Calculated properties

According to r²SCAN, Cr2Th3N6 [No. 139] has a V/N of 13.2 Å^3/atom. According to MACE-MPA-0 (machine-learned potential), Pb2HfSnO6 [No. 146] (remark: doubtful: it relaxed to a cell whose proportions differ from the given one's by over 8%) has a lowest q = 0 optical phonon frequency ν_opt (minus sign if imaginary) of 76.29 1/cm. At the r2SCAN+rVV10 level, Rb2Pu2ZrTe6 [C2/m] shows an electric field gradient Vzz at Rb of -2.98 ×10²¹ V/m², an electric field gradient asymmetry η at the rubidium nucleus of 0.21, a Rb quadrupolar coupling magnitude of 9.61 MHz, a highest Rb NQR frequency of 4.84 MHz, an electric field gradient Vzz at Zr of -1.24 ×10²¹ V/m² and an electric field gradient asymmetry η at the zirconium nucleus of 0.90. At the r²SCAN level, Hf2Ru3Ir3 [No. 47] shows a formation enthalpy of -0.54 eV/atom. At the r2SCAN+rVV10 level, Cs2Ac2US6 [No. 12] shows a CBM effective mass of 12.00 m_e. At the r2SCAN+U level, KMgCrF6 [P-31c] shows a magnetic moment per atom of 0.33 μ_B/atom. According to r²SCAN, CaCo2O4 [No. 227] has a formation enthalpy of -1.82 eV/atom. At the r²SCAN level, Mg3InGaO6 [No. 160] shows a hydrogenic donor ionization energy ED of 79.5 meV, a donor Bohr radius of 10.8 Å and a static relative permittivity εr screening a point charge of 8.4. At the B3LYP level, SrLaAlTiO6 [No. 216] shows a theoretical VBM–CBM gap of 4.73 eV. At the r²SCAN level, MnGa [No. 166] (temp. 600 K) shows a 3rd-order/2nd-order force ratio in percent for thermal displacements with classical statistics of 26, a percentage of the inverse lifetime of heat-carrying phonons due to four-phonon collisions of 15 and a wave-like tunneling share of κL in percent of 42. According to r2SCAN+U, Cs2SrPu2O7 [No. 39] has an abs(m_spin) on Pu (SOC) of 2.47 Bohr magnetons. According to r2SCAN with HSE06 band edges, a Zr2Pd/3C-SiC(110) Schottky junction (remark: this method failed its lab check) has an Ec − EF at the interface of 0.54 eV and an EF − Ev at the interface of 1.69 eV. According to r2SCAN+SOC, Mn4Se5S [C2/m] has a magnetic anisotropy energy density of 0.23 MJ/m³, a MAE of 0.074 meV per magnetic atom, an anisotropy field Ba of 0.64 T, a hardness parameter κ of 0.60, a theoretical (BH)_max of 158 kJ/m³ and a spin magnetization of 0.89 T. According to r²SCAN, the (001) surface plane of PrSi (praseodymium monosilicide) [No. 62] has a vacuum work function of 2.82 eV. According to Boltzmann equation in r2SCAN+U, MgFeF4 [Cmmm] (temperature: 300) (remark: without scattering by spins) has a directionally averaged κL at 300 K (BTE, r2SCAN+U) of 9.73 W/m·K, a lattice thermal conductivity κl along the lowest-conductivity direction, calculated with r²SCAN+U at 300 K of 8.18 W/m·K and a lattice thermal conductivity anisotropy κ_max/κ_min at 300 K (r2SCAN+U) of 1.5. At the PET-MAD-S 1.6 (machine-learned potential) level, Cd2Zn4SeS5 [P1] shows a polycrystalline shear wave velocity of 2.377 km/s and a θD from elastic constants of 283.8 K. According to r²SCAN, TiTaZn4 [No. 216] has a CIE L* of 77, an a* of -1, a CIELAB b* (+ yellow, − blue) of 4 and a C* (CIELAB color) of 5. According to r2SCAN+D4, MgZnTe2 [P-4m2] (-2.25% biaxial strain in the (001) plane) has a lowest q = 0 optical phonon frequency ν_opt (minus sign if imaginary) of 41.62 1/cm, an average ε∞ of 6.251, a long-wavelength refractive index n∞ averaged over polarisation directions of 2.500 and a refractive index difference ne − no of -0.014. At the r2SCAN+rVV10 with HSE06 band edges level, hydrogen in an interstitial position in BiCuS2 [No. 62] (at the defect's most favorable μ limit) shows a formation energy with the Fermi level at midgap of 1.34 eV. According to r²SCAN, Mg2In4Ga [No. 1] has a nearest-neighbour In–Ga distance of 3.03 Å, a nearest-neighbour Mg–In distance of 3.05 Å and a nearest-neighbour Mg–Ga distance of 3.08 Å. According to r²SCAN, SrSc2Zn9 [No. 166] has a Drude plasma frequency of 4.17 eV, an rms Fermi velocity ⟨v_F²⟩^(1/2) of 4.64 ×10⁵ m/s, a ρ·λ of 14.0 ×10⁻¹⁶ Ω m², a smallest intraband plasma frequency of 3.70 eV, a maximum plasma energy ħω_p of 4.39 eV and a product of bulk resistivity and mean free path (ρ0λ) along the optimal axis of 12.5 ×10⁻¹⁶ Ω m². At the r2SCAN+SOC level, p-type carriers in Li2TeO4 (lithium tellurate) [No. 91] (remark: The holes are so heavy that they may hop rather than move in bands, which the calculation assumes) shows a Seebeck coefficient S at T = 900 K and doping concentration 1e+18 cm⁻³ of 869 μV K⁻¹, a Seebeck coefficient S at T = 900 K and doping concentration 1e+19 cm⁻³ of 671 μV K⁻¹, a Seebeck coefficient S at T = 900 K and doping concentration 1e+20 cm⁻³ of 473 μV K⁻¹ and a Seebeck coefficient S at T = 900 K and doping concentration 1e+21 cm⁻³ of 275 μV K⁻¹. According to r²SCAN, CsAu3Si [No. 12] has an interband ε2 at 0.5 eV of 17, an interband ε2 at 0.75 eV of 10, an interband ε2 at 1 eV of 9.5, an interband ε2 at 1.25 eV of 15, an interband ε2 at 1.5 eV of 12 and an interband ε2 at 2 eV of 8.2. At the r2SCAN+U level, CoSbAsO6 [No. 163] shows a θCW of -25 K. At the r²SCAN level, Y2IrP [No. 38] shows an electric field gradient Vzz at P of -3.80 ×10²¹ V/m² and an electric field gradient asymmetry η at the phosphorus nucleus of 0.43. According to r²SCAN, Rh2CrSn [No. 123] has a formation enthalpy of -0.34 eV/atom. According to HSE06, diffusion of the N(C)-V(C) complex in SiC (carborundum) (3C, q = +2, unpaired electrons: 1) (remark: this method missed its lab check) has a three-dimensional diffusion barrier of 4.47 eV. At the PBEsol+D3(BJ) level, SrIn2S4 (strontium thioindate) [No. 97] shows a V/N of 24.2 Å^3/atom. In experiments on SrIn2S4 (Fddd), the volume is 25.66 Å³/atom (diffraction). According to HSE06, rock-salt RbBr [Fm-3m] (on the r2SCAN+rVV10 structure) (remark: on the structure from r²SCAN+rVV10, of the electrons alone, at long wavelengths) has a refractive index of 1.56 and a birefringence of 0.000. In the lab, it shows a refractive index of 1.553 (single crystal, at 589 nm, 298 K). According to HSE06, kotoite (trimagnesium diborate) has a theoretical VBM–CBM gap of 7.26 eV. According to r²SCAN, Ta4GaC2S [No. 187] has a total DOS at the Fermi energy calculated with SOC of 0.30 per eV per atom. According to r²SCAN, SrMg3Al2 [No. 12] has a (ρλ)_max (worst transport axis) of 32.7 ×10⁻¹⁶ Ω m².